First-principles data

Sc6MnSb2 (space group P-62m) by r2SCAN => first-neighbor distance r(Sc–Mn) 2.74 Å, first-neighbor distance r(Sc–Sb) 2.96 Å
ZrS3(001)/TiO2(110) [P42/mnm] by r2SCAN+rVV10 with HSE06 band edges => hole barrier from ZrS3 into TiO2 1.47 eV, electron barrier from TiO2 into ZrS3 0.0637 eV
TlAlTiO4 (space group Imm2) by r2SCAN => energy above the ground-state hull 49 meV per atom, atomisation energy per atom 5.84 eV atom⁻¹, ρ 4.78 g/cm3, formation energy with SOC -2.713 eV atom⁻¹
Bi2Se3 (bismuth triselenide) (space group P-3m1, No. 164), temp. 300 K by r2SCAN+rVV10 => phonon thermal conductivity 2.2 W/m·K, lattice thermal conductivity without isotope scattering 2.2 W/m·K, κ_lat (grain size 100 nm) 1.5 W/m·K, lattice thermal diffusivity 1.6 mm²/s, C_V 1.37 MJ/(m³ K), anharmonic phonon linewidth as a percentage of phonon frequency (weighted by heat capacity) 3.7 [observed: Bi2Se3 (R-3m): thermal conductivity 0.024 W/(cm K) (298 K, lattice part)]
C18H33N3O5 (space group P1, No. 1) by r2SCAN+rVV10 => average electron effective mass 7.70 mₑ
Cd2HgZnSeTe3 (space group Pmm2) by r2SCAN => transverse acoustic velocity v_T in polycrystalline form 1.629 km s⁻¹, Debye temperature (elastic) 171.7 K
TiTaGaN (titanium tantalum gallium nitride) (space group P-6m2, No. 187) by r2SCAN => average net Bader charge per Ti atom 1.44 e, average net Bader charge per Ta atom 1.17 e, average net Bader charge per Ga atom -0.77 e, average net Bader charge per N atom -1.84 e
CuAu-ordered copper aluminum sulfide, temp. 600 K by r2SCAN => frequency at 50% cumulative lattice thermal conductivity 45 cm^-1, frequency at 90% cumulative lattice thermal conductivity 149 cm^-1
CaIr2C2 (space group Fddd) by PBEsol => calculated bandgap energy 0.00 eV
C8H6Se2 (space group P21/c, No. 14), at p = 2 GPa by HSE06+BSE => E_b (lowest direct exciton) 0.681 eV, E_opt (first bright exciton) 2.589 eV
Cs4PtH6 (cesium platinum hydride) (space group Im-3m, No. 229) by r2SCAN+rVV10 => perceptual lightness L* 25, CIELAB a* 42, b* 3, metric chroma C*_ab 42
WMnAs2 (tungsten manganese arsenide) (space group Pmn21, No. 31) by r2SCAN+SOC => μ_orb of Mn (spins ∥ a) 0.072 μB, orbital moment μ_L of Mn for spins parallel to the c axis 0.059 μB
Mg6Sn2Si (magnesium tin silicide) (space group Immm, No. 71) by r2SCAN => C11 103 GPa, C12 25.9 GPa, C13 18.4 GPa, C22 98.9 GPa, C23 25.1 GPa, C33 105 GPa
VCuCd2 intermetallic (space group P4/mmm, No. 123), lattice fixed to that of VCuGa2 by N12 (remark: doubtful: a control may not isolate what it is meant to, or may not be quite as described) => C44 149.5 GPa
Ba3Si4P6 (space group P21/m, No. 11) by r2SCAN (remark: without LO-TO splitting) => highest Γ-point phonon frequency 499 cm^-1
amorphous Ge38Ga29Se33 by r2SCAN+rVV10 (remark: a learned potential made the glass) => mass density 5.05 g/cm3
V6RhAu intermetallic (space group Pm-3, No. 200) by r2SCAN => mean Bader basin volume V_Bader of V 11.3 Å³, mean Bader basin volume V_Bader of Rh 20.9 Å³, mean Bader basin volume V_Bader of Au 22.2 Å³
Hf5Te4(110) on top of HoS(100) by r2SCAN+rVV10 => work of separation W_sep 1.10 J/m², smallest cross-interface atomic separation 2.72 Å, contact potential difference V_CPD 1.14 eV
Ca3Ag8Bi intermetallic (space group R3m, No. 160) by r2SCAN => formation energy from the elements -0.26 eV atom⁻¹
Lu5Ge3 (lutetium germanide) (space group P63/mcm, No. 193) by r2SCAN0 => formation energy from the elements -0.90 eV atom⁻¹ [observed: formation enthalpy -745 kJ/mol (at 298 K)]
CaNb2O6 (calcium metaniobate) (space group Pbcn, No. 60) by r2SCAN shifted to the HSE06 gap => index of refraction for a-polarized light (589 nm) 2.18, n (E ∥ b, λ = 589 nm) 2.11, refractive index for 589 nm light polarised parallel to the c-axis 2.15 [observed: refractive index 2.07 (fersmite, at 589 nm, least principal value, natural mineral, about 6 wt% rare-earth oxides and 2 wt% TiO2), refractive index 2.19 (along c, immersion in S-Se melts)]
ScZr4TiPb4 intermetallic (space group P4/m, No. 83) by r2SCAN => mean atomic volume 23.5 Å³/atom
BaTi2(P2O7)2 (space group C2/c, No. 15) by HSE06 => maximum absolute site-projected moment within Ti spheres 0.72 μB
Cd2B2O5 (cadmium pyroborate) (space group P-1, No. 2), Ge_B, 2i site at (0.33, 0.33, 0.66), under the growth conditions most favorable for the defect by r2SCAN with HSE06 band edges => formation energy in the 0 charge state with the Fermi level at the valence band maximum 2.14 eV, formation energy in the -1 charge state with the Fermi level at the valence band maximum 4.99 eV
Ga3In2As4Sb (space group Imm2, No. 44) by r2SCAN => softest optical mode frequency at q = 0 (negative if unstable) 39.04 cm^-1
Ca2Cr2N3 (calcium chromium nitride) (space group C2/m, No. 12) by r2SCAN => C44 54.3 GPa, C55 71.6 GPa, C66 66.9 GPa, C15 -21.8 GPa, C25 4.9 GPa, C35 1.3 GPa
La2AlTe (space group Cmcm), on the lattice of La2InTe by PBEsol (remark: without LO-TO splitting) => highest Γ-point phonon frequency 260 cm^-1
Sr2FeNbO6 (strontium iron niobate) (space group Fm-3m, No. 225), (1 1 1)-oriented surface, half a plane of Fe termination above SrO3 by r2SCAN+U => local magnetic moment of the topmost Fe atoms 3.47 μB
Ti4Ni4In2BiSb (space group I-4, No. 82), -1.5% isotropic strain within the (001) plane by LDA => strain energy 6.559 meV per atom, mean in-plane normal stress in the tension-positive convention -4.244 GPa
C5H6N4O (space group P21/c) by r2SCAN+rVV10 => DOS effective mass m_d* of the conduction band 4.0 mₑ, N_c at 300 K 2e+20 cm⁻³, energy separation between the two lowest conduction bands 0.00 eV, effective mass of holes 9.5 mₑ, m_dh* 13 mₑ, hole effective density of states (Nv) at 300 K 1.1e+21 cm⁻³
cubic BaSnO3 (space group Pm-3m) by G0W0 from r2SCAN (with r2SCAN's spin-orbit coupling added) => calculated energy difference between the lowest direct and fundamental quasiparticle gaps (G₀W₀ including spin–orbit coupling) 0.41 eV
ZrTiSi (zirconium titanium silicide) (space group I4/mmm, No. 139) by PBEsol => density of states within about 0.2 eV of the Fermi energy 0.873 states/eV per atom, polycrystalline shear modulus in the Voigt-Reuss-Hill approximation 69.79 GPa, Young's modulus E in the Hill approximation 179.8 GPa, direction-averaged Drude plasma frequency 3.964 eV, free-carrier plasma energy in the ab plane 3.961 eV, free-carrier plasma energy in the c direction 3.969 eV